DFT results

At the hybrid DFT (HSE06) level, SnGa₂NiO₆ [R3] shows a theoretical minimum direct band gap of 3.52 eV and a theoretical electronic band gap E_g with SOC included of 3.51 eV. At the hybrid DFT (HSE06) level, Sn₃Cd₂O₈ [C2/m] shows a theoretical minimum direct band gap of 2.91 eV and a theoretical electronic band gap E_g with SOC included of 2.91 eV. At the hybrid DFT (HSE06) level, CrSrNaO₄ [P2₁/m] shows a theoretical minimum direct band gap of 2.49 eV. At the DFT (r2SCAN) level, AlCsSi₃O₈ [P1̄] shows a theoretical minimum direct band gap of 5.81 eV. At the hybrid DFT (HSE06) level, InScTeO₆ [P312] shows a theoretical minimum direct band gap of 4.56 eV, a theoretical electronic band gap E_g with SOC included of 4.54 eV and a theoretical direct gap E_g,dir with spin-orbit coupling included of 4.57 eV. At the DFT (r2SCAN) level, BaPt2S3 [P41212] shows a theoretical minimum direct band gap of 1.66 eV and a theoretical electronic band gap E_g with SOC included of 1.54 eV. At the hybrid DFT (HSE06) level, PbCdTe2 [R-3m] shows a theoretical minimum direct band gap of 1.44 eV and a theoretical electronic band gap E_g with SOC included of 0.00 eV. At the hybrid DFT (HSE06) level, Cu₂AmO₁₀P₂ [C2/m] shows a theoretical minimum direct band gap of 2.73 eV. At the hybrid DFT (HSE06) level, ordered Sc₀.₅In₀.₅N [Pna2₁] shows a theoretical minimum direct band gap of 3.38 eV, a crystallographic density D_x of 5.25 g/cc and an E_hull (compound itself excluded from the hull) of 183 meV atom⁻¹. At the hybrid DFT (HSE06) level, silver indium tungstate (AgInW₂O₈) [C2/c] shows a theoretical minimum direct band gap of 3.37 eV, a theoretical electronic band gap E_g with SOC included of 3.24 eV and a theoretical direct gap E_g,dir with spin-orbit coupling included of 3.31 eV. Experimentally, AgInW2O8 (phase not stated) has a band gap of 3.12 eV. Experimentally, AgInW2O8 (P2/c) has a band gap of 3.12 eV (nanostructure, UV-vis diffuse reflectance). At the DFT (r2SCAN) level, Ga2SbP [I-42d] shows a theoretical minimum direct band gap of 1.20 eV. At the hybrid DFT (HSE06) level, K₄H₃Br [P3̄m1] shows a theoretical minimum direct band gap of 4.44 eV and a theoretical electronic band gap E_g with SOC included of 4.27 eV. At the hybrid DFT (HSE06) level, Sn6SiO8 [F-43m] shows a theoretical minimum direct band gap of 2.56 eV and a theoretical electronic band gap E_g with SOC included of 2.20 eV. According to vdW-DF2, BaB6 [Pm-3m] has a theoretical minimum direct band gap of 0.15 eV. At the hybrid DFT (HSE06) level, CrP₂O₈ [C2/c] shows a theoretical minimum direct band gap of 2.01 eV. At the hybrid DFT (HSE06) level, Sn₃TiHf₂Ca₂O₁₄ [Cc] shows a theoretical minimum direct band gap of 4.79 eV.